Compound & Symmetry & Case & Theory & Remark & V/N [Å3/atom] & expt. \\
\hline
Ta3CSb & Cmcm & - & r²SCAN & - & 16 & - \\
La2YPt & #62 & - & r²SCAN & - & 31 & - \\
Te4Sb3AsSe2 & #8 & - & HSE06+D3(BJ) & - & 28 & - \\
Y8MgAg2 & C2/m & - & r²SCAN & - & 29 & - \\
BaBi2As2 & #166 & - & r2SCAN+rVV10 & - & 32 & - \\
LaZrNO2 & #74 & - & PBEsol & - & 14 & - \\
HfHgCu4 & #216 & - & r2SCAN-L & - & 14 & - \\
Rb2CuMnSe4 & Fddd & - & r2SCAN+rVV10 & - & 28 & - \\
r-BN & - & under uniaxial strain of -3% in the [11-20] direction & rev-vdW-DF2 & - & 9 & unstrained BN (F-43m): volume 5.91 Å³/atom (diffraction) \\
Rb2PtSe2 & #71 & - & r2SCAN+rVV10 & - & 29 & - \\
ordered In0.5Al0.5P0.5As0.5 & #160 & (0001) plane strained biaxially by +1% & GFN1-xTB (tight binding) & - & 24 & - \\
Cs2Rb2MgCd3P4 & Fmm2 & - & PBEsol & - & 28 & - \\
ordered In0.25Ga0.75S & #64 & - & r2SCAN+rVV10 & - & 23 & - \\
In3GaAl2N6 & #5 & - & PBEsol & - & 13 & - \\
Ta7S & #129 & - & r2SCAN+rVV10 & - & 18 & - \\
La2RhAu3 & Pmm2 & - & r²SCAN & - & 24 & - \\
Cu6SnO8 & Fm-3m & at 6 GPa & r2SCAN+D3(BJ) & - & 12 & - \\
Pt3Co2 & #65 & - & HSE06 & - & 14 & - \\
ordered Ge0.75Si0.25 & #51 & - & r²SCAN & - & 22 & - \\
3R-LaCuO2 & - & (0001) plane strained biaxially by +2.4% & PET-OMAD-S (machine-learned potential) & - & 18 & unstrained LaCuO2 (R-3m): volume 18.10 Å³/atom (diffraction) \\
BaZn2AlSn & #107 & - & SevenNet-0 (machine-learned potential) & doubtful: it relaxed to a cell whose proportions differ from the given one's by over 8% & 25 & - \\
ordered Ba0.5Sr0.5Au2 & #71 & - & MACE-MPA-0 (machine-learned potential) & - & 28 & - \\
Ca2PbI6 & #162 & - & r2SCAN+D3(BJ) & - & 41 & - \\
ZrTi2Ni3Si3 & #156 & - & r²SCAN & - & 15 & - \\